| Compound | Symmetry | System | experimental value | Method | Remark | Result |
|---|---|---|---|---|---|---|
| Sr3B2S6 | C2/c | strontium vacancy, 4e position (0, 0.02, 0.25), grown under conditions most conducive to this defect | - | r2SCAN with HSE06 band edges | - | formation energy (E_F = E_g/2) 0.15 eV |
| BaRhAl6 | P4/mmm | - | - | r2SCAN | - | nearest-neighbour Rh–Al distance 2.57 Å; distance between nearest aluminum atoms 2.67 Å; nearest-neighbour Ba–Al distance 3.36 Å |
| Ag2TeS3 | Cc | - | - | r2SCAN | - | specific heat c_v at 298 K 0.320 J/g·K |
| Sn2PdSr2O8 | C2/m | - | - | r2SCAN | - | dimensionless Fröhlich coupling strength for electrons 3.52; polaron binding energy E_pol (electron) 206 meV; effective mass of the electron polaron 6.0 m₀; dimensionless Fröhlich hole–phonon coupling constant 7.24; ⟨ħω_LO⟩ 55 meV |
| Zn3Au6Cu | P2_1/m | - | - | r2SCAN | - | nearest-neighbour Cu–Au distance 2.64 Å; nearest-neighbour Au–Zn distance 2.67 Å |
| Y2RhIrAl | Imm2 | - | - | r2SCAN | metallic, and in good metals electrons carry most of the heat | κ_e (Wiedemann–Franz, 300 K) 18 W/m-K; bulk/shear modulus ratio 3.09; longitudinal acoustic velocity 4.57 km/s; speed of sound (transverse waves) 2.17 km/s; Debye sound velocity v_D 2.45 km/s; θ_D 268 K; minimum phonon thermal conductivity 0.67 W/m-K |
| c-trizirconium tetranitride | - | - | volume = 10.94 Å³/atom (diffraction) | MS2 | - | mean atomic volume 10.9 Å^3/atom |
| tricalcium diphosphide | C2/m | - | - | r2SCAN+rVV10 | - | mean atomic volume 26.9 Å^3/atom |
| Al4RhLaSi2 | P4/mmm | - | - | the RPA on formation and cohesion (on r2SCAN's orbitals) | - | formation energy in the random phase approximation -0.63 eV/atom |
| InYSe2 | R-3m | - | - | SOGGA | without LO-TO splitting | highest optical phonon frequency at Γ 205 1/cm |
| GaRh4Sc3 | R-3m | - | - | r2SCAN | metallic, and in good metals electrons carry most of the heat | bulk/shear modulus ratio 2.34; longitudinal acoustic velocity 5.60 km/s; speed of sound (transverse waves) 2.92 km/s; Debye sound velocity v_D 3.27 km/s; θ_D 389 K; minimum phonon thermal conductivity 1.0 W/m-K |
| GaInCu2SeS3 | P1 | - | - | AMSET without the carriers' screening of phonons (r2SCAN's bands fitted to HSE06's, with spin-orbit coupling) | - | μ_h (AMSET, 600 K) 20 cm²/Vs; (S²σ)_max for hole doping (AMSET, T = 600 K) 28.1 μW/(cm K²); Seebeck coefficient calculated with AMSET at 600 K and a hole concentration of 10¹⁹ cm⁻³ 479 μV/K; peak p-type ZT at 600 K with an assumed lattice thermal conductivity 0.94; hole mobility μ_h at 600 K along the second-highest-mobility axis (AMSET) 18 cm²/Vs; 1/τ_POP (holes, pure crystal, 600 K) 96.2 per ps |
| GeSiO4 | P3121 | Cl on O's site, site 6c at 0.13 0.72 0.79 | - | HSE06 | - | (+1/0) CTL above the VBM 4.75 eV; donor ionization energy (+1/0) 1.76 eV; acceptor ionization energy (0/-1) 4.91 eV; (0/-1) CTL below the CBM 1.59 eV |
| TiScLa2O6 | P2_1/c | - | - | r2SCAN+U | - | bulk/shear modulus ratio 2.96; longitudinal acoustic velocity 6.40 km/s; speed of sound (transverse waves) 3.09 km/s; Debye sound velocity v_D 3.47 km/s; θ_D 440 K; minimum phonon thermal conductivity 1.3 W/m-K |
| Zn9Ni2Y3 | Immm | - | - | r2SCAN | - | Re(ε) at 633 nm -8.9; imaginary part of the dielectric function at 633 nm 15 |
| Pd4RhHf | Cmmm | - | - | r2SCAN | - | calculated band gap E_g 0.00 eV |
| AlRhHf | Pnma | - | - | r2SCAN | - | principal component of the electric field gradient at the aluminum site 2.09 ×10²¹ V/m²; asymmetry parameter of the electric field gradient at Al 0.17; modulus of the aluminum nuclear quadrupole coupling e²Qq/h 7.42 MHz; highest NQR transition frequency for Al 2.21 MHz |
| BiIn6Mg5 | Immm | - | - | r2SCAN | - | principal component of the electric field gradient at the bismuth site 27.7 ×10²¹ V/m²; asymmetry parameter of the electric field gradient at Bi 0.01; modulus of the bismuth nuclear quadrupole coupling e²Qq/h 283 MHz; highest NQR transition frequency for Bi 47.1 MHz |
| Y6ScMg5 | Immm | - | - | r2SCAN | - | formation energy from the elements -0.06 eV/atom |
| Rh5Nb2Si | Pbam | - | - | r2SCAN | - | interband part of Im ε(ω) at a photon energy of 3 eV 34; interband part of Im ε(ω) at a photon energy of 5 eV 11 |
| NaO2F2 | P-1 | - | - | HSE06 | - | calculated min. direct gap 2.00 eV |
| GaIn3O6 | Ia-3 | native oxygen interstitial, at the chemical potential limit most favorable to the defect | - | r2SCAN with HSE06 band edges | - | E_f(q = +1, E_F = E_VBM) 1.88 eV; E_f(q = 0, E_F = E_VBM) 2.80 eV; E_f(q = -1, E_F = E_VBM) 4.94 eV; E_f(q = -2, E_F = E_VBM) 6.78 eV |
| ReK2RbCs2O6 | C2/m | - | - | r2SCAN | - | mean atomic volume 18.9 Å^3/atom |
| M-yttrium orthotantalate | - | hydrogen interstitial | - | DD-RSH-CAM | - | (+1/-1) CTL above the VBM 4.99 eV; (+1/-1) CTL below the CBM 1.99 eV |
| GaMnTa | Imma | - | - | r2SCAN | - | Ta 5d partial density of states at the Fermi level per eV per Ta atom 0.33; Mn 3d partial density of states at the Fermi level per eV per Mn atom 0.41; Ga 4s partial density of states at the Fermi level per eV per Ga atom 0.009; Ga 4p partial density of states at the Fermi level per eV per Ga atom 0.096 |
| InPd3 | Pmmn | - | - | r2SCAN | - | interband part of Im ε(ω) at a photon energy of 0.5 eV 61; interband part of Im ε(ω) at a photon energy of 0.75 eV 30; interband part of Im ε(ω) at a photon energy of 1 eV 25; interband part of Im ε(ω) at a photon energy of 1.25 eV 26; interband part of Im ε(ω) at a photon energy of 1.5 eV 24; interband part of Im ε(ω) at a photon energy of 2 eV 17 |
| PdAlCr4S8 | I-4m2 | - | - | r2SCAN | - | high-frequency edge of the phonon DOS 431 1/cm; zone-center wavenumber ν_LO of the highest longitudinal mode 419 1/cm; arithmetic mean of the phonon frequencies 255 1/cm; Θ_D from the first moment of the phonon DOS 489 K; largest frequency gap in the phonon band structure 0 1/cm; phonon zero-point energy E_ZP 47.4 meV/atom |
| Sb3TeS6 | P2_1/m | - | - | r2SCAN+rVV10 | - | total magnetic moment per atom 0.00 Bohr magnetons per atom |
| Mn2YSi2 | I4/mmm | - | - | r2SCAN | - | magnetization μ_0M (r2SCAN) 0.00 T |
| ZnSe2O5 | Pbcn | at 600 K | - | r2SCAN | - | median phonon mean free path for heat conduction 6.3 nm; median v_g of heat-carrying phonons 2.1 km/s; median lifetime of heat-carrying phonons 2.8 ps |
| La2OTe2 | Ibam | in the unit cell of La2OSe2 | - | TM | - | DOS within ~0.2 eV of E_F 0.049 states/eV per atom |
| SrCaSb2O2Se3 | Cm | - | - | PBEsol | - | mean atomic volume 22.3 Å^3/atom |